The measured ionization energy of thallium is 6.11 eV.

The measured ionization energy of lead is 7.42 eV.

Tables give the ionization energy of bismuth as 7.29 eV.

The ionization energy of polonium is 8.42 eV.

Astatine has an ionization energy of 9.32 eV.

The element radon has an ionization energy of 10.75 eV.

Francium's ionization energy is 4.07 eV.

Radium's ionization energy is 5.28 eV.

Tables give the ionization energy of actinium as 5.38 eV.

The ionization energy of thorium is 6.31 eV.